First-principles data

We ran r2SCAN on Cl4K2S in I4/mmm and found that its frequency of the lowest Γ-point optical mode (negative values denote imaginary frequencies) is 52.37 cm⁻¹.

We ran r2SCAN on Ag2F6Rh in P4_2/mnm and found that its magnetic moment is 0.11 μB per atom.

When Al2LiNaTe4 in I-4 is calculated with r²SCAN+rVV10 shifted to the HSE06 gap, the photon energy at which the direct absorption coefficient reaches 1 μm⁻¹ is 3.49 eV, the computed absorption onset energy minus bandgap is 0.27 eV, the photon energy at which the direct absorption coefficient reaches 10 μm⁻¹ is 3.68 eV, the linear absorption coefficient (direct transitions, 589 nm) is 0.00 per μm and the ideal PCE at 0.5 μm absorber thickness (direct transitions only) is 1.3 %.

We ran r²SCAN+rVV10 on the (102) surface of MgBeTe2 in I-42d and found that its surface ionisation energy is 5.76 eV.

We ran r²SCAN+rVV10 on Se2TaTe2W in P3m1 (biaxially strained by +0.5% in the (0001) plane) and found that its frequency of the lowest Γ-point optical mode (negative values denote imaginary frequencies) is 19.06 cm⁻¹.

We ran r2SCAN on GaHfRh2 in I4/mmm and found that its main component V_zz of the EFG tensor at Rh is 2.25 ×10²¹ V/m², its Rh-site field-gradient asymmetry parameter is 0.00, its main component V_zz of the EFG tensor at Hf is -2.86 ×10²¹ V/m², its Hf-site field-gradient asymmetry parameter is 0.00, its absolute value of eQV_zz/h at the hafnium nucleus is 233 MHz and its highest zero-field quadrupole resonance frequency of the Hf nuclei is 49.9 MHz.

We ran r²SCAN+U on GdO3Ti in Pnma and found that its magnetic moment is 1.20 μB per atom. When it is measured, the saturation moment per atom is 1.2 μB (single crystal, magnetometry).

We ran r2SCAN on CrHfLi2S4 in P2/m and found that its shortest Cr–S bond length is 2.47 Å, its shortest Hf–S bond length is 2.54 Å and its shortest Li–S bond length is 2.56 Å.

We ran r2SCAN on GaINiO6 in P-31c and found that its Ni-projected spin moment magnitude from a calculation with spin-orbit coupling is 1.70 μ_B.

When a-TaYO4 deposited on WSe2 monolayer is calculated with r²SCAN with hybrid band edges (remark: a learned potential made the glass; this method failed its lab check), the CBM of the insulator relative to the semiconductor is 1.547 eV and the VBM of the semiconductor relative to the insulator is 2.622 eV.

When AgAu3Ca2Sn4 in P-4m2 is calculated with r2SCAN, the Re(ε) at 633 nm is -1.4 and the imaginary part of the dielectric function at 633 nm is 9.9.

When rhombohedral S2W is calculated with HSE06 + spin-orbit coupling, the thermoelectric power of the undoped crystal at 900 K is -115 μV/K.